RbY(SeO3)Cl2 (P-1)
functional: DFT (r2SCAN)
dω/dP of the highest-frequency phonon: 10.0 cm-1/GPa
Gruneisen parameter of the highest phonon mode: 0.27
lowest mode Grüneisen constant from 50 cm-1 upwards: -0.8
bulk modulus B: 23 GPa

tetragonal trinickel phosphide
functional: DFT (r2SCAN)
dω/dP of the highest-frequency phonon: 3.4 cm-1/GPa
Gruneisen parameter of the highest phonon mode: 1.79
lowest mode Grüneisen constant from 50 cm-1 upwards: 1.52
bulk modulus B: 221 GPa
experimental value: bulk modulus 195 GPa (schreibersite, 298 K, isothermal, third-order Birch-Murnaghan fit, powder and single-crystal data, synchrotron XRD compression)

Sr19In8N7 (Fm-3m)
functional: r²SCAN+rVV10
dω/dP of the highest-frequency phonon: 12.7 cm-1/GPa
Gruneisen parameter of the highest phonon mode: 1.15
lowest mode Grüneisen constant from 50 cm-1 upwards: 0.0
bulk modulus B: 42 GPa

cubic Hf3N4 (I-43d)
functional: DFT (r2SCAN)
dω/dP of the highest-frequency phonon: 2.1 cm-1/GPa
Gruneisen parameter of the highest phonon mode: 0.66
lowest mode Grüneisen constant from 50 cm-1 upwards: 0.66
bulk modulus B: 216 GPa
experimental value: bulk modulus 227 GPa (cubic (c-Hf3N4))

BaCr2As2 (barium chromium arsenide) (I4/mmm)
functional: DFT (r2SCAN)
dω/dP of the highest-frequency phonon: 5.4 cm-1/GPa
Gruneisen parameter of the highest phonon mode: 1.18
lowest mode Grüneisen constant from 50 cm-1 upwards: 0.9
bulk modulus B: 55 GPa

Lu3TaO7 (lutetium tantalum oxide) (C2221)
functional: DFT (r2SCAN)
dω/dP of the highest-frequency phonon: 3.7 cm-1/GPa
Gruneisen parameter of the highest phonon mode: 0.63
lowest mode Grüneisen constant from 50 cm-1 upwards: -2.5
bulk modulus B: 156 GPa

Fe5Si (iron silicide) (P-3m1)
functional: DFT (r2SCAN)
dω/dP of the highest-frequency phonon: 3.1 cm-1/GPa
Gruneisen parameter of the highest phonon mode: 1.51
lowest mode Grüneisen constant from 50 cm-1 upwards: 1.0
bulk modulus B: 174 GPa

SrAgTeF (P4/nmm)
functional: DFT (r2SCAN)
dω/dP of the highest-frequency phonon: 5.5 cm-1/GPa
Gruneisen parameter of the highest phonon mode: 1.08
lowest mode Grüneisen constant from 50 cm-1 upwards: 0.8
bulk modulus B: 51 GPa

YBi2Cu2O4Se2 (I4/mmm)
functional: r²SCAN+rVV10
dω/dP of the highest-frequency phonon: 4.7 cm-1/GPa
Gruneisen parameter of the highest phonon mode: 0.62
lowest mode Grüneisen constant from 50 cm-1 upwards: 0.48
bulk modulus B: 72 GPa

WSeS (tungsten sulfoselenide) (P-3m1)
functional: r²SCAN+rVV10
dω/dP of the highest-frequency phonon: 3.5 cm-1/GPa
Gruneisen parameter of the highest phonon mode: 0.33
lowest mode Grüneisen constant from 50 cm-1 upwards: 0.17
bulk modulus B: 41 GPa

La2TeI2 (R-3m)
functional: r²SCAN+rVV10
dω/dP of the highest-frequency phonon: 4.4 cm-1/GPa
Gruneisen parameter of the highest phonon mode: 0.60
lowest mode Grüneisen constant from 50 cm-1 upwards: 0.6
bulk modulus B: 22 GPa

Mn5B6 (manganese boride) (Cmmm)
functional: DFT (r2SCAN)
dω/dP of the highest-frequency phonon: 5.5 cm-1/GPa
Gruneisen parameter of the highest phonon mode: 1.47
lowest mode Grüneisen constant from 50 cm-1 upwards: 1.1
bulk modulus B: 237 GPa

Mn3Ga2O8 (C2/m)
functional: r²SCAN+U
dω/dP of the highest-frequency phonon: 5.0 cm-1/GPa
Gruneisen parameter of the highest phonon mode: 0.74
lowest mode Grüneisen constant from 50 cm-1 upwards: -0.22
bulk modulus B: 114 GPa

CsCl-type PrHg
functional: DFT (r2SCAN)
dω/dP of the highest-frequency phonon: 3.9 cm-1/GPa
Gruneisen parameter of the highest phonon mode: 3.00
lowest mode Grüneisen constant from 50 cm-1 upwards: 3.0
bulk modulus B: 60 GPa

CeCuGe (cerium copper germanide) (P63/mmc)
functional: DFT (r2SCAN)
dω/dP of the highest-frequency phonon: 4.9 cm-1/GPa
Gruneisen parameter of the highest phonon mode: 1.76
lowest mode Grüneisen constant from 50 cm-1 upwards: -2.5
bulk modulus B: 78 GPa

LaIr2Ge2 (lanthanum iridium germanide) (P4/nmm)
functional: DFT (r2SCAN)
dω/dP of the highest-frequency phonon: 3.4 cm-1/GPa
Gruneisen parameter of the highest phonon mode: 2.09
lowest mode Grüneisen constant from 50 cm-1 upwards: 0.3
bulk modulus B: 162 GPa

In3S4 (Fd-3m)
functional: DFT (r2SCAN)
dω/dP of the highest-frequency phonon: 11.3 cm-1/GPa
Gruneisen parameter of the highest phonon mode: 2.46
lowest mode Grüneisen constant from 50 cm-1 upwards: -0.9
bulk modulus B: 64 GPa

zircon lutetium orthovanadate
functional: DFT (r2SCAN)
dω/dP of the highest-frequency phonon: 5.6 cm-1/GPa
Gruneisen parameter of the highest phonon mode: 0.91
lowest mode Grüneisen constant from 50 cm-1 upwards: -8.9
bulk modulus B: 149 GPa
experimental value: bulk modulus 147 GPa (powder, high-pressure X-ray diffraction in methanol-ethanol)

CdInSbS (R3m)
functional: r²SCAN+rVV10
dω/dP of the highest-frequency phonon: 6.8 cm-1/GPa
Gruneisen parameter of the highest phonon mode: 1.25
lowest mode Grüneisen constant from 50 cm-1 upwards: 0.7
bulk modulus B: 50 GPa

shandite-type Ni3Sn2S2 (R-3m)
functional: DFT (r2SCAN)
dω/dP of the highest-frequency phonon: 3.7 cm-1/GPa
Gruneisen parameter of the highest phonon mode: 0.75
lowest mode Grüneisen constant from 50 cm-1 upwards: 0.23
bulk modulus B: 81 GPa

ZrMn6Ge6 (P6/mmm)
functional: DFT (r2SCAN)
dω/dP of the highest-frequency phonon: 4.9 cm-1/GPa
Gruneisen parameter of the highest phonon mode: 1.99
lowest mode Grüneisen constant from 50 cm-1 upwards: 0.91
bulk modulus B: 143 GPa

InAl2N3 (Cc)
functional: DFT (r2SCAN)
dω/dP of the highest-frequency phonon: 5.5 cm-1/GPa
Gruneisen parameter of the highest phonon mode: 1.38
lowest mode Grüneisen constant from 50 cm-1 upwards: -0.2
bulk modulus B: 184 GPa

orthorhombic barium diphosphate
functional: DFT (r2SCAN)
dω/dP of the highest-frequency phonon: 5.5 cm-1/GPa
Gruneisen parameter of the highest phonon mode: 0.28
lowest mode Grüneisen constant from 50 cm-1 upwards: -0.3
bulk modulus B: 59 GPa

Ho3Mn3Ga2Si (P-62m)
functional: DFT (r2SCAN)
dω/dP of the highest-frequency phonon: 6.8 cm-1/GPa
Gruneisen parameter of the highest phonon mode: 1.76
lowest mode Grüneisen constant from 50 cm-1 upwards: 0.9
bulk modulus B: 79 GPa